DFT results

Formula; Symmetry; Case; Method; Calculated band gap [eV]; lab value
ZnTa2O6; Pbcn; -; G0W0 with spin-orbit coupling; 5.21; band gap = 4.36 eV
TiTaRu4Al2; #123; -; HSE06 hybrid DFT; 0.00; -
PbHf2O6; #136; -; DD-r2SCANH with spin-orbit coupling; 3.92; -
zinc-blende cadmium selenide; -; -; PBE0; 2.14; band gap = 1.7 eV (sphalerite, 300 K, direct)
Au6In; C2/m; -; r2SCAN meta-GGA; 0.00; -
Li4Mo3O8; #5; -; r2SCAN+U; 1.42; -
Ag2GaAlTe4; I-4; -; HSE06 hybrid DFT; 1.59; -
K2Mg2SeS2; #12; -; r2SCAN+rVV10; 2.25; -
SrYB12; #123; -; r2SCAN meta-GGA; 0.00; -
Y2Si7O2; #166; -; r2SCAN meta-GGA; 0.86; -
Ba2PaNpO6; #225; -; HSE06 hybrid DFT; 0.75; -
CdSc3N; #221; on the lattice of MgSc3N; r2SCAN+SOC; 0.00; -
ordered Ga0.2Al0.8P; #82; -; DFT-LDA; 1.47; -
C4H12F6N10Si; #2; -; HSE06 hybrid DFT; 5.46; -
OsP4; C2221; -; HSE06 hybrid DFT; 1.39; OsP4 (r, CdP4 type, P21/c): band gap = 0.4 eV (powder, 300 to 500 K, thermal gap, twice the resistivity activation energy, resistivity vs temperature)
WSSe; #164; -2.4% biaxial strain in the (0001) plane; DD-r2SCANH; 1.41; WSSe (P3m1): optical gap = 1.84 eV (film, 1 layer, photoluminescence band centre)
Cs2NaTiF6; #12; -; HSE06 hybrid DFT; 3.26; -
AgMgInSe3; #8; -; HSE06 hybrid DFT; 1.21; -
In4PAs2Sb; #115; -; WC; 0.00; -
NaYCo2F8; #65; -; HSE06 hybrid DFT; 5.03; -
C10H6N2O4; P-1; -; HSE06 hybrid DFT; 2.84; -
Ag3InGeO5; #13; -; r2SCAN meta-GGA; 0.00; -
Sr(IO3)2·H2O; #15; -; HSE06 hybrid DFT; 5.06; -
NbV3Te8; Cm; -; HSE06 hybrid DFT; 0.00; -
BiSbSe3; #62; -; HSE06 hybrid DFT; 1.39; -
Ti5In2Sb; #140; -; r2SCAN meta-GGA; 0.00; -
Ba2V3O9; P21; -; r2SCAN+U; 1.69; -
ordered Hg0.5Cd0.5Te; #156; -; HSE06 hybrid DFT; 0.55; -
Pd6Au5Ag; P2/m; (001) surface, 20.6 Å film; HSE06 hybrid DFT; 0.00; -
In2GeS; #8; -; HSE06 hybrid DFT; 0.00; -
Fr2AgInBr6; Fm-3m; -; HSEsol; 1.26; -
InRhSbO6; #163; -; HSE06 hybrid DFT; 0.96; -